{"compound": "Sr2ScO3F", "space_group": "P4/nmm", "method": "an estimate of Ce³⁺'s light (r²SCAN+U ΔSCF and a learned potential's force constants, scaled to measurement)", "estimated energy of Ce³⁺'s 5d-4f emission [eV]": 2.83}
{"compound": "rhombohedral LaOF", "method": "an estimate of Ce³⁺'s light (r²SCAN+U ΔSCF and a learned potential's force constants, scaled to measurement)", "estimated energy of Ce³⁺'s 5d-4f emission [eV]": 3.06}